Calculated properties

DFT (r2SCAN) run on orthorhombic YIrC2 (yttrium iridium carbide) (Amm2, No. 38) finished: mean Bader basin volume (Y) = 13.5 Å³, mean Bader basin volume (Ir) = 19.6 Å³, mean Bader basin volume (C) = 10.6 Å³
DFT (r2SCAN) run on tetragonal Ru-Pd-Ga compound RuPdGa2 (P4/mmm, No. 123) finished: unscreened plasma energy of free electrons = 5.28 eV, least unscreened plasma energy over polarisations = 5.15 eV, lowest plasmon = 19.19 eV, sunlight absorbed by an opaque piece = 47 %, daylight through a 10 nm film = 31 %, width of hyperbolic range = 0.00 eV
r2SCAN+rVV10 run on rhombohedral Sb2TeBr (R-3m, No. 166) finished: volume = 33.8 Å³/atom
HSE06 + SOC run on famatinite Cu3SbS4 finished: undoped Seebeck coefficient (300 K) = -246 μV/K, undoped Seebeck coefficient (600 K) = -59 μV/K, undoped Seebeck coefficient (900 K) = 1 μV/K
r2SCAN+rVV10 run on triclinic C18H14Cl2PdSe2 (P-1, No. 2) finished: energy above hull = 177 meV/atom, cohesive energy = 4.99 eV/atom, density = 2.24 g/cm³
DFT (r2SCAN) run on tetragonal CaRhAl4Si2 (calcium rhodium aluminum silicide) (P4/mmm, No. 123) finished: shear modulus = 59.1 GPa, Young's modulus = 148 GPa, Poisson ratio = 0.25, density = 3.59 g/cm³, hydrostatic bulk modulus = 98.4 GPa, universal anisotropy index = 0.04
DFT (r2SCAN) run on NaPb2AlF8 (P-1) finished: mean electron effective mass = 0.92 m_e
DFT (r2SCAN) run on monoclinic Cs2Rb3TlF6 (cesium rubidium thallium fluoride) (C2/m, No. 12) finished: nearest neighbours (Rb–F) = 2.79 Å, nearest neighbours (Tl–F) = 2.83 Å, nearest neighbours (Cs–F) = 2.92 Å
DFT (PBEsol) run on orthorhombic In2O3 (indium oxide) (Pbcn, No. 60), biaxially strained by +3% in the (010) plane (remark: without LO-TO splitting) finished: highest zone-center phonon frequency = 561 cm-1; vs experiment: unstrained In2O3 (cubic bixbyite, Ia-3): highest zone-centre phonon 628 cm⁻¹ (powder, 300 K, Raman scattering)
DFT (r2SCAN) run on rhombohedral InGaZnO4 (indium gallium zinc oxide) (R3m, No. 160) finished: lattice constant a = 3.319 Å, lattice constant c = 25.81 Å, density = 6.351 g/cm³, mean distance to the nearest neighbour = 1.986 Å, shortest distance from In to its first shell of neighbours = 2.191 Å, longest distance from In to its first shell of neighbours = 2.197 Å; vs experiment: InGaZnO4 (R-3m): density 6.1 g/cm³ (single crystal, epitaxial film, X-ray reflectivity)
r2SCAN + SOC run on tetragonal Ca2Ba2P2Se (I4/mmm, No. 139) (remark: The undoped crystal's own electrons and holes change the coefficient by 10 μV/K or more up to 10¹⁸ per cm³ at 600 K and up to 10¹⁹ at 900 K, and the second set's often at heavier doping and lower temperature too. Those values, of which some even have their sign reversed, hang on the gap, and on giving electrons and holes the same relaxation time. r2SCAN usually makes a gap too narrow. HSE06 gives these bands a gap of 1.00 eV) finished: undoped conductivity over relaxation time (a, 600 K) = 0.010 ×10¹⁸ per Ω m s, undoped conductivity over relaxation time (a, 900 K) = 0.16 ×10¹⁸ per Ω m s, undoped conductivity over relaxation time (c, 600 K) = 0.0082 ×10¹⁸ per Ω m s, undoped conductivity over relaxation time (c, 900 K) = 0.097 ×10¹⁸ per Ω m s
hybrid DFT (HSE06) run on cubic CsRbAuCl (cesium rubidium gold chloride) (F-43m, No. 216) finished: calculated smallest direct gap = 4.035 eV